Simulation summary

Formula, Space group, Functional, Remark, Formation energy from the elements [eV/atom], lab value
BaHfIrAl, "F-43m, no. 216", OFR2, -, 0.06, -
Ca2Ni12As7, "P-6, no. 174", r2SCAN, -, -0.49, -
RuAuCu4, "Pmmm, no. 47", LDA, doubtful: it includes the strain energy of another functional's geometry, 0.16, -
Sm2O3, "C2/m, no. 12", "MACE-MPA-0 (a learned potential that was trained on PBE), at its own relaxed structure and not DFT's", -, -3.36, "formation enthalpy -1820 kJ/mol (powder, 298 K, solution calorimetry)"
Ti3Ru5P4, Pm, r2SCAN, -, -0.97, -
1T-MoS2, -, r²SCAN+rVV10, -, -0.70, "MoS2 (molybdenite, C7, P63/mmc): formation enthalpy -276.1 kJ/mol (298.15 K)"
CeRhPbH2, P63/mmc, r2SCAN, -, -0.58, -
InSn5, "Cmmm, no. 65", r2SCAN, -, 0.19, -
Ba2Pd6As3, "P-62m, no. 189", r2SCAN, -, -0.72, -
Pb2ThZrO6, "P4bm, no. 100", HSE06, -, -2.65, -
CoPdAs, "F-43m, no. 216", r2SCAN, -, -0.08, -
Gd4B3C4, "P2/m, no. 10", r2SCAN, -, -0.53, -